Computed values

r²SCAN+U+rVV10 run on Cs3Na3MnCl8 (space group R-3m) finished: volume = 30.3 Å³ per atom
an estimate of Ce³⁺'s light (PBEsol ΔSCF and a learned potential's force constants) run on LuSiO2N (space group C2/c) finished: estimated Stokes shift of Ce³⁺ = 0.11 eV, estimated width of each of Ce³⁺'s two emission bands at 300 K = 143 meV
r²SCAN+U run on Sr3LaMn2Ti2O12 (space group P1) finished: hole mass (at 8° from [1−10]) = 2.8 m_e, hole mass (at 14° from c) = 11 m_e, hole mass (at 25° from [11−1]) = 42 m_e
r2SCAN meta-GGA run on Zr6MnTe2 (space group P-62m) (remark: metallic, and in good metals electrons carry most of the heat) finished: bulk over shear modulus = 2.07, longitudinal sound speed = 4.95 km/s, transverse sound speed = 2.68 km/s, mean sound speed = 2.99 km/s, Debye temperature = 320 K, minimum lattice thermal conductivity = 0.74 W/(m K)
AM05 run on Sn2TlBr5 (space group Fmmm), antimony replacing tin, 1/8 substitution (remark: doubtful: it includes the strain energy of another functional's geometry) finished: substitution energy = 1.62 eV
Boltzmann equation in PET-MAD, on a structure that the potential relaxed and DFT didn't run on BeHg4Se5 (space group I-4), temperature: 300 finished: mean width of the phonons, as a share of their frequency, at 300 K by the Boltzmann equation in a learned potential = 9.50 %
r²SCAN+rVV10 with HSE06 band edges run on BiCa2F (space group P21/c), carbon replacing bismuth (remark: further charges may be stable) finished: unpaired electrons (charge 0) = 1, unpaired electrons (charge -1) = 0.00
DD-RSH-CAM run on Bi2Se3O9 (space group P21/c), sulfur replacing oxygen, atomic position 4e: 0.06, 0.05, 0.43 finished: transition level above valence band (+4/0) = 2.28 eV, transition level below conduction band (+4/0) = 3.58 eV